Computed values

Q: What does r2SCAN meta-GGA give for rhombohedral PtAu (space group R-3m, No. 166)?
A: The PDOS(EF) of platinum 5d orbitals per eV per atom of Pt is 0.68 and the PDOS(EF) of gold 5d orbitals per eV per atom of Au is 0.098.

Q: What does r2SCAN meta-GGA give for trigonal BaMoWO6 (space group P312, No. 149)?
A: The a is 5.367 Å, the unit-cell edge length c is 5.589 Å, the D_calc is 6.111 g/cm^3 and the mean nearest-neighbour (NN) spacing is 2.033 Å.

Q: What does r2SCAN with HSE06 band edges give for Mg vacancy in orthorhombic MgGeN2 (space group Pna21)?
A: The E(-/2-) - E_VBM is 2.07 eV and the E_CBM - E(-/2-) is 2.07 eV.

Task: estimate the r2SCAN meta-GGA result for orthorhombic Al4As2O9 (space group Pbam, No. 55).
Answer: highest polar LO phonon frequency 1028 1/cm

Task: estimate the r2SCAN meta-GGA result for the (10-11) face of hexagonal Ho5Ge3C (space group P63/mcm, No. 193) (terminated by Ho over HoGe).
Answer: WF 2.99 eV

Q: What does PET-MAD-S 1.6 (machine-learned potential) give for tetragonal ordered ZrCuGe0.5Si0.5Sb (space group P-4m2, No. 115)?
A: The min. optical phonon freq. at Γ (imag. as negative) is 72.77 1/cm.

Task: estimate the HSE06 hybrid DFT result for GaAlBi2 (space group I-42d).
Answer: calculated energy band gap 0.00 eV

Task: estimate the r2SCAN meta-GGA result for tetragonal Mo5Ge3 (space group I4/mcm, No. 140).
Answer: electronic DOS at the Fermi energy 0.53 per eV per atom

Task: estimate the r2SCAN+rVV10 result for BiOBr(001) on Si(110), fit 3.
Answer: work of separation per unit area 0.193 J m⁻², smallest cross-interface atomic separation 3.44 Å and potential step due to the interface dipole -0.0416 eV

Task: estimate the r2SCAN meta-GGA result for the (001) face of monoclinic SrBeF4 (strontium fluoroberyllate) (space group P21/c, No. 14) (terminated by F over F, Sr and BeF, from the bulk band edges).
Answer: surface ionization energy 9.29 eV

Q: What does HSE06 hybrid DFT give for GeOF2 (space group P3121)?
A: The E_f is -2.18 eV atom⁻¹.

Q: What does r2SCAN shifted to the HSE06 gap give for orthorhombic TlAgF5 (space group Immm, No. 71)?
A: The calculated absorption onset energy minus bandgap is 0.46 eV, the photon energy at which the direct absorption coefficient reaches 10 μm⁻¹ is 2.76 eV, the α_dir(589 nm) is 0.00 per μm and the maximum theoretical PV efficiency for a 0.5-micrometer-thick absorber (direct absorption only) is 6.8 %.

Q: What does r2SCAN+rVV10 give for orthorhombic CdTlSb (space group Pnma, No. 62)?
A: The volume is 28.7 Å³ per atom.
When CdTlSb (Pnma) is measured, the volume is 28.34 Å³/atom (diffraction).

Task: estimate the r2SCAN+rVV10 result for double perovskite Cs2NaTbCl6.
Answer: energy separation between the two highest valence bands 0.00 eV

Q: What does HSE06 hybrid DFT give for monoclinic C10H8Ag3ClN2O4S2 (space group C2/c, No. 15)?
A: The calculated smallest direct gap is 3.21 eV and the calculated electronic band gap Eg with SOC included is 3.11 eV.

Task: estimate the DFT (PBEsol) result for tetragonal ordered Si0.25Ge0.75 (space group I-42d, No. 122).
Answer: E_f 0.01 eV atom⁻¹

Task: estimate the DFT (PBEsol) result for tetragonal Ir2PdZn3 (space group P4/mmm, No. 123).
Answer: volume 13.5 Å³ per atom

Q: What does PBEsol+DMFT at 600 K with a fixed double counting, paramagnetic give for hexagonal CoPd7Si4 (space group P-62m, No. 189) (double counting: fixed, bands: pbesol, kelvin: 600)?
A: The PM-state E_gap (DMFT) is 0.0 eV, the ratio of the DMFT effective mass to the band mass is 2.27, the Sommerfeld coefficient γ per formula unit from DMFT is 37.4 mJ/(mol K²), the maximum single-axis long-lived local moment of the paramagnetic phase from DMFT is 0.99 μ_B and the largest equal-time local moment along one axis in DMFT is 1.59 μ_B.

Q: What does r2SCAN meta-GGA give for clinopyroxene CaZnGe2O6 (space group C2/c) (at 300 K)?
A: The phonon thermal conductivity in the a direction inside one 100 nm grain is 2.8 W/mK, the intragrain lattice thermal conductivity along b for a grain size of 100 nm is 2.4 W/mK and the phonon thermal conductivity in the c direction inside one 100 nm grain is 4.2 W/mK.

Q: What does r2SCAN meta-GGA give for monoclinic Sc3IrSi3 (space group C2/m, No. 12)?
A: The ε1 at 633 nm is 6.6 and the absorptive part ε2 of the complex permittivity for 633 nm light is 14.

Q: What does r2SCAN meta-GGA give for rhombohedral MgSnF6 (magnesium hexafluorostannate) (space group R-3, No. 148)?
A: The 15 component of the elastic stiffness tensor in Voigt notation is 0.1 GPa.

Q: What does HSE06 hybrid DFT give for monoclinic Sr2Zn(OH)6 (strontium hexahydroxozincate) (space group P21/c, No. 14)?
A: The ion-clamped dielectric constant is 2.85, the index of refraction is 1.69, the birefringence magnitude is 0.009, the below-bandgap Fresnel reflectance is 0.066 and the electronic polarisability is 13.0 Å³ per formula unit.

Q: What does r2SCAN meta-GGA give for rhombohedral RaSrSTe (space group R3m, No. 160) (under uniaxial strain of +3% in the [0001] direction, other dimensions fixed)?
A: The min. optical phonon freq. at Γ (imag. as negative) is 62.10 1/cm, the mean electronic dielectric constant ε∞ is 4.826, the long-wavelength refractive index n∞ averaged over polarisation directions is 2.197 and the linear birefringence (e-ray index minus o-ray index) is 0.016.

Q: What does r2SCAN meta-GGA give for monoclinic La8IrAg2 (space group C2/m, No. 12)?
A: The ρλ along the worst axis is 31.9 ×10⁻¹⁶ Ω m².

Task: estimate the r2SCAN+rVV10 result for rhombohedral ZnIn2SnO6 (space group R3, No. 146).
Answer: magnetization M 0.00 μ_B/atom

Task: estimate the r2SCAN meta-GGA result for CaRh2Al10 (space group Cmcm).
Answer: ε1 at 633 nm 2.4 and absorptive part ε2 of the complex permittivity for 633 nm light 38

Q: What does Boltzmann equation in PBEsol give for orthorhombic Rb2LaCl5 (space group Pnma, No. 62) (temperature: 300)?
A: The average lattice thermal conductivity at room temperature from the Boltzmann transport equation (PBEsol) is 0.467 W/mK, the lattice thermal conductivity along the least conductive direction at room temperature (BTE, PBEsol) is 0.40 W/mK, the max/min anisotropy ratio of κ_lat at room temperature from Boltzmann transport calculations using the PBEsol functional is 1.49, the mean frequency-normalised phonon broadening at room temperature from Boltzmann transport with the PBEsol functional is 7.61 % and the interband tunnelling share of κ_lat at room temperature (Boltzmann equation, PBEsol functional) is 39.37 %.

Task: estimate the DFT (PBEsol) result for Hf2GaC (space group R-3m) (+0.75% uniaxial strain along [11-20]).
Answer: near-Fermi-level density of states (DOS, window half-width ≈ 0.2 eV) 0.281 states/eV per atom, average Fermi velocity 6.292 10⁵ m/s, energy relative to the unstrained structure 0.691 meV atom⁻¹ and uniaxial stress σ (positive in tension) 1.895 GPa

Q: What does r2SCAN meta-GGA give for Ca5Au6Ga4 (space group Cm)?
A: The PDOS(EF) of calcium 3d orbitals per eV per atom of Ca is 0.36, the PDOS(EF) of gold 5d orbitals per eV per atom of Au is 0.078, the PDOS(EF) of gallium 4s orbitals per eV per atom of Ga is 0.044 and the PDOS(EF) of gallium 4p orbitals per eV per atom of Ga is 0.78.

Q: What does HSE06 hybrid DFT give for monoclinic Rb3ZrF7 (space group Cm, No. 8)?
A: The calculated energy band gap is 8.12 eV.

Q: What does DFT (PBEsol) give for triclinic NaAuI6 (space group P-1, No. 2)?
A: The direction-averaged hole mass mh (harmonic mean) is 0.325 m_e, the GH is 4.12 GPa, the Hill Young's modulus EH is 10.55 GPa, the νH is 0.281 and the longitudinal sound velocity vl (polycrystalline) is 1.654 km/s.

Task: estimate the r2SCAN meta-GGA result for monoclinic Ag4Au3Sn2 (space group C2/m, No. 12).
Answer: ρλ along the worst axis 14.5 ×10⁻¹⁶ Ω m²